Simulation summary

PdMgYb (Pnma) was studied in r²SCAN, where its compression modulus equals 64 GPa.
Within r²SCAN, the (0001) surface of WFe2 (P63/mmc) is found to have a surface energy of 2.96 J m⁻².
cubic perovskite HfBaS3 was studied in r2SCAN+rVV10, where its heat of formation equals -2.13 eV/atom.
Within GGA-PBEsol, Sn2SSeTe2 (C2) (C2 ordered phase, 50% dissimilar pairs) is found to have a heat of formation of -0.18 eV/atom.
Within PET-MAD-S 1.6+D3(BJ) (machine-learned potential), delafossite AlAgO2 (R-3m) is found to have a volume per atom of 10.9 Å^3/atom. Measurements on AlAgO2 (P63/mmc) find a volume of 11.09 Å³/atom (diffraction).
C6H12N6O10Zn (P-1) was studied in r2SCAN+rVV10, where its convex hull distance ΔE_hull equals 422 meV per atom, its cohesive energy equals 4.27 eV/atom and its crystal density equals 2.07 g/cm^3.
FeBaO4 (Pnma) was studied in r2SCAN+U, where its convex hull distance ΔE_hull equals 122 meV per atom and its crystal density equals 4.69 g/cm^3.
Within GGA-PBEsol, Ta3Co3C (Fd-3m) is found to have a crystal density of 13.93 g/cm^3 and a DOS at EF of 0.84 per eV per atom.
Within r²SCAN, GaCdBaF7 (C2/c) is found to have a Ga 4p electron count per atom (filled states) of 0.6, an occupied Ga 4p band center relative to the valence band maximum of -3.19 eV, a F 2p electron count per atom (filled states) of 5.7 and an occupied F 2p band center relative to the valence band maximum of -1.76 eV.
Within r2SCAN+rVV10, RbSb2 (C2/m) is found to have a conduction-band effective mass of 0.39 m₀.
Within r²SCAN, Zr6MgSc (Amm2) is found to have a magnitude of e²qQ/h at the Mg site of 4.18 MHz and a max. NQR freq. (Mg) of 1.24 MHz.
Within SevenNet-0 (machine-learned potential), CdZn3Cu2Ru2 (Fmmm) (biaxially strained by +1% in the (001) plane) is found to have an energy relative to the unstrained structure of 1.292 meV per atom and a mean in-plane normal stress in the tension-positive convention of 1.402 GPa.
Within r²SCAN, LuAg2In (Fm-3m) is found to have a λ of 0.364 and an average distance an electron travels between collisions at room temperature of 9.082 nm.
BaAmO3 (Imma) was studied in r²SCAN, where its conduction-band density-of-states effective mass equals 1.9 m₀, its effective density of states in the conduction band at room temperature equals 6.5e+19 per cm³, its E(next same-spin CB) − E(lowest CB) equals 0.75 eV, its energy offset to the CBM of the other spin channel equals 2.02 eV, its hole eff. mass equals 3.8 m₀ and its mdh* equals 7.9 m₀.
Within r2SCAN+U, CrCoCuF6 (P-31c) is found to have a calculated lowest direct bandgap of 0.85 eV.
Within r²SCAN, the (1 -1 0) surface plane of Al15Ag16SbSe8S24 (P1) is found to have a surface energy of 0.49 J m⁻².
V_S in ScCuSrSe2S (Cmcm) was studied in r2SCAN with HSE06 band edges (remark: further charges may be stable), where its charge-state transition level (2+/0) referenced to the VBM equals 0.63 eV and its charge-state transition level (2+/0) under the CBM equals 0.98 eV.
amorphous Si22In17Te61 was studied in r2SCAN+rVV10 (remark: a learned potential made the glass), where its volumetric mass density equals 4.87 g/cm^3.
A self-trapped electron in Tb3WO6(BO3) (P63) was studied in r²SCAN, where its E_trap equals 0.55 eV, its energy level below the conduction band minimum equals 1.38 eV and its energy cost of the lattice distortion equals 0.83 eV.
Within r²SCAN, Ga3RhSc2YGe2 (Amm2) is found to have a bare conduction-electron plasma energy Ep of 2.77 eV, a lowest of the three principal unscreened plasma energies of 2.57 eV, a lowest volume plasmon energy Ep of 15.49 eV, an αs (opaque sample) of 49 %, a visible transmittance T_vis at a film thickness of 10 nm of 21 % and a hyperbolic window width of 0.00 eV.
Within an estimate of Ce³⁺'s light (r2SCAN+U ΔSCF and a learned potential's force constants, scaled to measurement), CaSrBa2Li2Si2N6 (C2/c) is found to have a predicted energy of the 5d–4f luminescence of Ce³⁺ of 0.82 eV.
Within r²SCAN, Ac2Zn6Si3 (P-62m) is found to have a DOS at EF of 0.096 per eV per atom.
Within r²SCAN, Pt5La3 (C2/m) is found to have a worst-axis ρ0λ of 42.3 ×10⁻¹⁶ Ω m².
Zn2V3O8 (P1) (at 300 K) was studied in r2SCAN+U, where its phonon frequency below which 50% of the heat is carried equals 54 cm⁻¹ and its phonon frequency below which 90% of the heat is carried equals 114 cm⁻¹.
Within r2SCAN+U, WFe2Sr3O9 (C2/m) is found to have a d ln M/d ln V of 0.08 and a bulk modulus (K) of 161 GPa.
Within r²SCAN, Pd7Bi2Se2 (C2/m) is found to have a volume per atom of 19.1 Å^3/atom.
Ca2B6O11 (P2_1/c) was studied in HSE, where its calculated lowest direct bandgap equals 7.56 eV and its calculated band gap with SOC equals 7.52 eV.
V2MoPt (P4/mmm) was studied in r²SCAN, where its real part of the relative permittivity at 633 nm equals 6.4 and its imaginary part of the dielectric function at 633 nm equals 35.
K2CeMgTe4 (P2/m) was studied in r2SCAN+rVV10, where its cohesive energy equals 3.54 eV/atom, its crystal density equals 4.54 g/cm^3 and its formation energy E_f calculated with spin–orbit coupling (SOC) equals -1.293 eV/atom.
Within r2SCAN+rVV10 shifted to the HSE06 gap, C3H5AgOS2 (P2_1/c) is found to have a n at 589 nm along the indicatrix axis 34° from the crystallographic c axis of 1.93, a n(589 nm) at 48° from the a axis of 2.13 and a n (E ∥ b, λ = 589 nm) of 2.48.
Within HSE, the (2 0 -1) surface plane of V2O5H2 (C2/m) (half a layer of O termination above H, from the bulk band edges) is found to have a surface electron affinity of 5.53 eV.
Ga3V2Ti (Cmmm) (uniaxial strain ∥ [010]: +2.4%, transverse dimensions constant) was studied in PET-OMAD-S (machine-learned potential) (remark: without LO-TO splitting), where its ω_max(Γ) equals 297 cm⁻¹.